Calculated properties

When ZnBeO2 (I-42d) is calculated with G0W0@r2SCAN (with r2SCAN's spin-orbit coupling added), the calculated G0W0+SOC direct band gap is 5.45 eV and the calculated Eg,dir − Eg (G0W0+SOC) is 0.00 eV.
When Rb3ScBi2 (Ibam) is calculated with r2SCAN+rVV10, the electron band mass is 0.34 m₀.
When a neutral Sn monovacancy (V_Sn) in Pd5SnSi (P4/mmm) (28 atoms/cell) is calculated with r²SCAN, the average outward relaxation of the first-neighbor shell around the defect is -0.018 Å and the max. displacement of host atoms is 0.066 Å.
We ran HSE on paraelectric SbSI (Pnma) and found that its calculated band gap Eg is 2.35 eV. Experiment gives it a band gap of 1.88 eV.
We ran HSE on PtSnO4 (I41md) and found that its high-frequency dielectric constant is 5.62, its RI is 2.37, its birefringence is 0.135, its normal-incidence reflectivity from ε∞ is 0.165 and its electronic dipole polarizability is 9.98 Å³ per formula unit.
When a-Si0.63La0.37O1.815 is calculated with r2SCAN+rVV10 (remark: a learned potential made the glass), the average Born dynamical charge of lanthanum is 3.99 e, the average Born dynamical charge of oxygen is -1.93 e and the average Born dynamical charge of silicon is 3.23 e.
When GaSCl (R3m) is calculated with r2SCAN+rVV10, the volume per atom is 23.2 Å^3/atom.
We ran r2SCAN+rVV10 on Ba2SnAs2 (P21/c) and found that its volume per atom is 33.2 Å^3/atom.
When BeZn3Te4 (P-43m) (biaxial ε∥ = -0.75%, (111) plane) is calculated with PBEsol+D3(BJ), the lowest Γ-point phonon frequency excluding acoustic modes (imaginary reported as negative) is 51.14 cm-1, the orientationally averaged electronic relative permittivity εr,∞ is 8.596, the long-wavelength index of refraction (isotropic average) is 2.932 and the extraordinary minus ordinary refractive index is 0.016.
When O incorporated on the N sublattice (O_N) in Li2CN2 (I4/mmm) (Δμ at the growth limit of lowest defect ΔHf) is calculated with r2SCAN with HSE06 band edges, the E_f(q = +1, EF = E_VBM) is -0.21 eV, the E_f(q = 0, EF = E_VBM) is 2.67 eV and the E_f(q = -1, EF = E_VBM) is 6.25 eV.
We ran r2SCAN+U shifted to the HSE06 gap on Y2Be2FeSi2O10 (P21/c) and found that its RI at 589 nm (vibration direction 4° from a) is 1.81, its nb(589 nm) is 1.84 and its refractive index (589 nm, nearly ⊥ ab plane) is 1.85.
We ran r2SCAN+rVV10 with HSE06 band edges on a Ge self-interstitial (Ge_i) in MgGeTe2 (R-3m) (remark: further charges may be stable) and found that its (+2/+1) thermodynamic transition level above the valence band edge is 0.62 eV, its (+2/+1) thermodynamic transition level below the conduction band edge is 0.00 eV, its (+1/0) thermodynamic transition level above the valence band edge is 0.63 eV and its (+1/0) thermodynamic transition level below the conduction band edge is 0.00 eV.
We ran r2SCAN+rVV10 with HSE06 band edges on antisite Te on the Bi sublattice (Te_Bi) in skippenite (Bi2TeSe2) (R-3m) and found that its (+1/-1) thermodynamic transition level above the valence band edge is 0.77 eV and its (+1/-1) thermodynamic transition level below the conduction band edge is 0.43 eV.
We ran r2SCAN+rVV10 on R-3m Ti5Al2C3(0001) on Pnma TcP3(100) and found that its shortest interatomic distance across the interface is 2.46 Å and its interface dipole potential is -0.15 eV.
When NaAgReCl6 (P-31c) is calculated with r2SCAN+rVV10, the ΔE_hull is 22 meV atom⁻¹, the cohesive energy is 3.38 eV per atom, the crystal density is 4.18 g/cm^3 and the DFT+SOC formation energy is -1.132 eV per atom.
When ordered BeTe0.6Se0.4 (C2) is calculated with r²SCAN, the bulk modulus is 66 GPa.
When In incorporated on the Ga sublattice (In_Ga) (site 3 of 3) in Ga5AlN5As (P3) (x_In = 6.67%) is calculated with TASK, the median ħω of optical transitions is 7.582 eV.
We ran r²SCAN on Fe6CoSi (P4/mmm) and found that its bandwidth of hyperbolic dispersion is 0.00 eV and its absorptive part ε2 of the interband dielectric function averaged from 800 to 2500 nm is 38.
When YCdAsO (P4/nmm) is calculated with r²SCAN, the lowest Γ-point phonon frequency excluding acoustic modes (imaginary reported as negative) is 39.57 cm-1.
We ran r2SCAN+rVV10 on K2BaPaTe4 (P2/m) and found that its hole effective mass along [010] is 19 m₀.
We ran r²SCAN on Ti2Rh3Zn (P4/mmm) and found that its shortest Ti–Rh bond length is 2.59 Å and its shortest Rh–Zn bond length is 2.66 Å.
We ran r²SCAN on dilute Nb incorporated on the Mo sublattice (Nb_Mo) in β-Mo2N (remark: with a chemical potential of 0.0 eV for the replaced atom) and found that its impurity solution energy relative to its pure element is -1.19 eV.
When CrP2O8 (C2/c) is calculated with r2SCAN+U and HSE06, the high-frequency dielectric constant is 3.60, the ionic dielectric constant ε_ion is 5.90, the RI is 1.90, the birefringence is 0.256, the normal-incidence reflectivity from ε∞ is 0.096 and the electronic dipole polarizability is 15.6 Å³ per formula unit.
We ran r2SCAN+rVV10 on a-Hf0.58Ti0.21Si0.11Y0.1O1.95 (remark: a learned potential made the glass) and found that its volumetric mass density is 7.18 g/cm^3.
We ran r2SCAN+rVV10 with HSE06 band edges on the antiperovskite K3AuO(110)/cubic BaTe(100) interface and found that its valence band step from BaTe to K3AuO is -1.20 eV and its conduction band step from BaTe to K3AuO is -1.83 eV.
When ordered Ba0.5Ca0.5Ga2O4(211) surface (Imm2) is calculated with r²SCAN, the surface energy per unit area is 1.26 J m-2.
We ran HSE on SmMgPO (R-3m) and found that its total magnetic moment per atom is 1.25 μB per atom.
When Ta4Si3 (Pbcm) is calculated with r²SCAN, the calculated band gap Eg is 0.00 eV.
When Sr2Au2Al (C2/c) is calculated with r²SCAN, the ħω_p is 3.59 eV, the root mean square (RMS) electron velocity on the Fermi surface is 4.68 ×10⁵ m/s, the ρ0λ product is 19.3 ×10⁻¹⁶ Ω m², the lowest free-carrier plasma energy is 2.81 eV, the maximum plasma frequency is 4.56 eV and the figure of merit ρλ along the optimal transport axis is 12.2 ×10⁻¹⁶ Ω m².
We ran r²SCAN on ScInHfO5(013) surface (Pnma) and found that its surface energy per unit area is 0.80 J m-2.
We ran rVV10 on C3H5N9 (P-1) (pressurized to 3 GPa) and found that its electron band mass is 1.80 m₀.
We ran r²SCAN on LaNdCu2O2S2 (P4mm) and found that its formation energy is -2.23 eV per atom.